Calculated properties

Compound; Symmetry; System; Method; Incompressibility [GPa]; lab value
LiIrIn2; #225; -; PET-OMAD-S (machine-learned potential); 110; -
rock salt TiC; #225; -; PET-MAD-S 1.6 (machine-learned potential); 247; bulk modulus = 242 GPa (NaCl structure, from elastic constants)
YbMg2B6; P6/mmm; -; r2SCAN; 149; -
C15 CaNi2; Fd-3m; -; PBEsol; 104; -
LuAu2; I4/mmm; on the lattice of ScAu2; CHGNet 0.3.0 (machine-learned potential); 151; -
Ti3CuC; #221; -; r2SCAN; 167; -
Ru2RhPt; #99; -; r2SCAN; 303; -
palladinite (PdO); -; under 5 GPa pressure; PBEsol; 207; -
ScNi2Ga; Fm-3m; -; r2SCAN; 147; -
NaSrSb; #189; -; PET-MAD-S 1.6 (machine-learned potential); 30; -
Y2ScB4N; #194; -; r2SCAN; 175; -
B1 AgBr; -; -; GFN1-xTB (tight binding); 55; bulk modulus = 43.81 GPa (195 K)
BaPtAs; #187; -; r2SCAN+rVV10; 78; -
CsZn4As3; #123; -; r2SCAN; 38; -
γ-TiCu; #129; -; PBEsol; 146; -
Ga3Al2P4As; R3m; -; PBE; 76; -
Ca2EuCoO5; P4mm; -; r2SCAN; 153; -
LaFe2Si3; Cmcm; -; r2SCAN; 125; -
CuAuTe4; #13; -; r2SCAN+rVV10; 41; -
ZrW2; #227; -; PET-OMAD-S (machine-learned potential); 209; -
RbTlTeO3; #14; -; r2SCAN+rVV10; 23; -
LiF; #225; -; PBEsol; 75; bulk modulus = 67.1 GPa (NaCl structure, 298 K, adiabatic)
MoAl2; #191; -; MACE-MPA-0 (machine-learned potential); 160; -
Ti3W3Al2; #155; -; EAM (force field); 180; -